{"formula": "a-Se0.4Ge0.37As0.23", "xc": "r2SCAN+rVV10", "remark": "a learned potential made the glass", "mass density (ρ) [g/cm3]": 4.711, "E-modulus [GPa]": 30.681, "mean coordination number ⟨r⟩": 2.970, "mean bond distance [Å]": 2.449, "E_form [eV/atom]": -0.072}
{"formula": "Re(10-10) (P6_3/mmc)/In2Si2O7(110) (C2/m) Schottky contact", "xc": "r2SCAN+rVV10 with HSE06 band edges", "remark": "this method failed a lab check: a barrier's change between two metals on one substrate", "electron barrier height [eV]": 0.548, "hole barrier height [eV]": 4.23}
{"formula": "Os(0001) (P6_3/mmc) covered by TiGe2(111) (Fddd)", "xc": "r2SCAN+rVV10", "interface separation energy [J/m2]": 3.48, "minimum interfacial distance [Å]": 2.39, "contact potential V_c [eV]": -1.01}
{"formula": "CH6BF4N3", "sg": "R3m", "case": "at 3 GPa", "xc": "HSE06+D3", "remark": "without LO-TO splitting", "highest phonon wavenumber at q = 0 (without LO–TO splitting) [cm⁻¹]": 3688}
{"formula": "TiSi2", "sg": "P3212", "case": "Ga substituting for Ti, 1 in 9", "xc": "r2SCAN", "lattice parameter a [Å]": 4.715, "unit-cell edge length c [Å]": 6.577, "⟨d⟩ from the doped site to its 10 NNs [Å]": 2.773, "per-atom volume change ΔV/V_0 [%]": 0.791}
{"formula": "K2NpPuTe4", "sg": "P2/m", "xc": "r2SCAN+rVV10", "electron effective mass along the a axis [m_e]": 4.3, "effective mass of electrons along the crystallographic b axis [m_e]": 4.5}
{"formula": "NaAgPuI6", "sg": "#149", "xc": "r2SCAN+rVV10", "formation enthalpy [eV/atom]": -0.98}
{"formula": "La5V2O12", "sg": "#5", "xc": "r2SCAN+DMFT at 600 K", "DMFT fractional weight of one magnetic ion species in the states at the poorer gap edge [%]": 27}
{"formula": "Ba2Ag3AuIn4", "sg": "#115", "xc": "r2SCAN", "intensity reflection coefficient at 450 nm [%]": 53, "intensity reflection coefficient at 550 nm [%]": 67, "intensity reflection coefficient at 633 nm [%]": 71, "intensity reflection coefficient at 650 nm [%]": 71}
{"formula": "Rb2GeBr6", "sg": "Fm-3m", "xc": "r2SCAN+rVV10", "formation energy relative to the convex hull [meV/atom]": 0.0, "energy of cohesion [eV/atom]": 2.88, "calculated density [g/cm3]": 4.29}
{"formula": "WMoNiRu", "sg": "#47", "xc": "r2SCAN", "bulk modulus B_0 [GPa]": 292}
{"formula": "ordered Hf0.25Zr1.75S", "sg": "#36", "case": "dopants far apart", "xc": "r2SCAN", "average DOS within approximately ±0.4 eV of the Fermi level [states/eV per atom]": 0.466, "pair interaction energy E_int (negative values indicate attraction) [eV]": -0.002}
{"formula": "CsGdS2", "sg": "#166", "case": "evaluated at temperature T = 300 K", "xc": "r2SCAN+rVV10", "intragranular κ_lat along the a axis (grain size 100 nm) [W/mK]": 3.2, "single-grain lattice thermal conductivity κ_l (b axis, 100 nm grain) [W/mK]": 3.2, "lattice contribution to the thermal conductivity along c within one grain of size 100 nm [W/mK]": 1.7}
{"formula": "InAl2As3", "sg": "#9", "case": "lead substituting for aluminum (site 1 of 2), site fraction 1/12", "xc": "PBEsol", "remark": "doubtful", "ΔE_sub [eV]": 1.80}
{"formula": "Sc6AsN5", "sg": "#157", "xc": "HSE06", "m_e* [m_e]": 1.01}
{"formula": "CsKH2S2", "sg": "#6", "case": "+2% biaxial strain in (100), no Poisson relaxation", "xc": "r2SCAN", "static dielectric constant": 10.7}
{"formula": "BaSnN2", "sg": "P212121", "xc": "HSE06", "computed E_gap [eV]": 2.62}
{"formula": "Hf2V3Co", "sg": "R-3m", "case": "-2% uniaxial strain along [11-20]", "xc": "SevenNet-0 (machine-learned potential)", "average volume per atom [Å³ per atom]": 15.8}
{"formula": "In2O3", "sg": "#12", "experiment": "In2O3 (R-3c): volume = 12.61 Å³/atom (diffraction)", "xc": "r2SCAN", "average volume per atom [Å³ per atom]": 13.2}
{"formula": "filled skutterudite CaRu4As12", "xc": "r2SCAN", "partial DOS of Ca 3d states at E_F per eV and Ca atom": 0.096, "partial DOS of Ru 4d states at E_F per eV and Ru atom": 0.64, "partial DOS of As 4s states at E_F per eV and As atom": 0.003, "partial DOS of As 4p states at E_F per eV and As atom": 0.21}
{"formula": "Ag2GeS2Te", "sg": "#36", "xc": "HSE06", "average volume per atom [Å³ per atom]": 25.5}
{"formula": "Mg3Sb2", "sg": "Fdd2", "experiment": "Mg3Sb2 (P-3m1): shear modulus = 15.7 GPa (resonant ultrasound spectroscopy), Young's modulus = 41 GPa (approximate value)", "xc": "r2SCAN", "shear modulus G [GPa]": 23, "E-modulus [GPa]": 57}
{"formula": "YHf2Ir3", "sg": "#123", "xc": "r2SCAN", "partial DOS of Y 4d states at E_F per eV and Y atom": 0.74, "partial DOS of Hf 5d states at E_F per eV and Hf atom": 0.51, "partial DOS of Ir 5d states at E_F per eV and Ir atom": 0.54}
{"formula": "(11-2) CaMnF5 surface", "sg": "#15", "case": "F-terminated, with F and F beneath, from the bulk band edges", "xc": "HSE06", "CBM depth below vacuum [eV]": 4.72}